Benchmark for UNiSb2 (P4/nmm)

Lattice constant c: calculated: DFT-PBEsol 8.892 Å | experiment: 9.081 Å
Lattice constant a: calculated: DFT-PBEsol 4.298 Å | experiment: 4.322 Å